r2SCAN predicts that Ge1 S4 Sn1 in No. 112 (remark: without LO-TO splitting) has a highest zone-center phonon frequency of 406 cm-1.
r²SCAN+U+rVV10 predicts that Br6 Fe1 Sr1 Tl2 in No. 2 has an energy above hull of 64 meV/atom, a density of 5.30 g/cm³ and a formation energy with spin-orbit coupling of -1.276 eV/atom.
r2SCAN gives KNaThF6 in P-3 an energy above hull of 0.0 meV/atom, a cohesive energy of 5.33 eV/atom, a density of 5.03 g/cm³ and a formation energy with spin-orbit coupling of -3.872 eV/atom. When it is measured, the density is 4.985 g/cm³ (single crystal, calculated from X-ray cell, X-ray diffraction).
r²SCAN+rVV10 gives Ba1 I1 N1 Sr1 in No. 166 (for T = 300 K) a lattice thermal conductivity (a) of 2.4 W/(m K), a lattice thermal conductivity (b) of 2.4 W/(m K) and a lattice thermal conductivity (c) of 1.8 W/(m K).
r2SCAN predicts that Ca2B2O5 in P212121 (at 600 K) has a frequency below which heat is carried (50%) of 73 cm-1 and a frequency below which heat is carried (90%) of 206 cm-1.
r2SCAN gives Al1 Cu1 Li1 Mn1 in No. 216 a shear modulus of 64 GPa and a Young's modulus of 157 GPa.
r2SCAN predicts that Ag2 As2 O7 in No. 12 has a bulk over shear modulus of 2.63, a longitudinal sound speed of 4.75 km/s, a transverse sound speed of 2.39 km/s, a mean sound speed of 2.68 km/s, a Debye temperature of 331 K and a minimum lattice thermal conductivity of 0.91 W/(m K).
r2SCAN gives Sb1 Zn6 in No. 123 (remark: elastically unstable) an elastic constant (C11) of 121 GPa, an elastic constant (C12) of 23.7 GPa, an elastic constant (C13) of 60.8 GPa, an elastic constant (C33) of 131 GPa, an elastic constant (C44) of 12.8 GPa and an elastic constant (C66) of -8.1 GPa.
r²SCAN + spin-orbit coupling predicts that holes in the valence band of P3 Sb1 Sn2 Zn2 in No. 5 (remark: The undoped crystal's own electrons and holes change the coefficient by 10 μV/K or more up to 10¹⁸ per cm³ at 900 K, and the second set's often at heavier doping and lower temperature too. Those values hang on the gap, and on giving electrons and holes the same relaxation time. r2SCAN usually makes a gap too narrow. HSE06 gives these bands a gap of 1.00 eV) has a highest power factor over relaxation time (300 K) of 9.1 ×10¹⁰ W/(m K² s), a highest power factor over relaxation time (600 K) of 32 ×10¹⁰ W/(m K² s) and a highest power factor over relaxation time (900 K) of 61 ×10¹⁰ W/(m K² s).
LDA gives CsMg4PAs2 in P4/mmm a bulk modulus of 33 GPa.
r²SCAN+rVV10 with HSE06 band edges predicts that triclinic HfZrO4(001) [baddeleyite (001)] covered by tetragonal WO3(001) has a valence offset (film less substrate) of -0.752 eV and a conduction offset (film less substrate) of -4.46 eV.
r2SCAN predicts that alpha-gallium mononitride has an elastic constant C33 of 396 GPa, an elastic constant C44 of 96.2 GPa and an elastic constant C66 of 112 GPa. Experiment gives it a C33 of 398 GPa (wurtzite), a C44 of 105 GPa (wurtzite, single crystal, bulk) and a C66 of 115.1 GPa (wurtzite, single crystal, 303 K, resonant ultrasound spectroscopy with laser-Doppler interferometry).
r²SCAN+rVV10 predicts that CoTiSe4 in P2/m has a reflectance (450 nm) of 41 %, a reflectance (550 nm) of 42 %, a reflectance (633 nm) of 41 % and a reflectance (650 nm) of 42 %.
r2SCAN gives Nb5Mo4Pt in P4/mmm an absorption of a small sphere in water (400 to 700 nm) of 11 μm²/μm³ and an absorption of a small sphere in water (700 to 1350 nm) of 2.9 μm²/μm³.
rev-vdW-DF2 gives C1 Nb2 Sb1 in No. 160 a formation energy of -0.41 eV/atom.
r2SCAN predicts that the Mössbauer hyperfine parameters of 237Np in Np1 O8 Tl2 Y1 in No. 65 has an isomer shift against NpAl2 (Np) of -80 mm/s.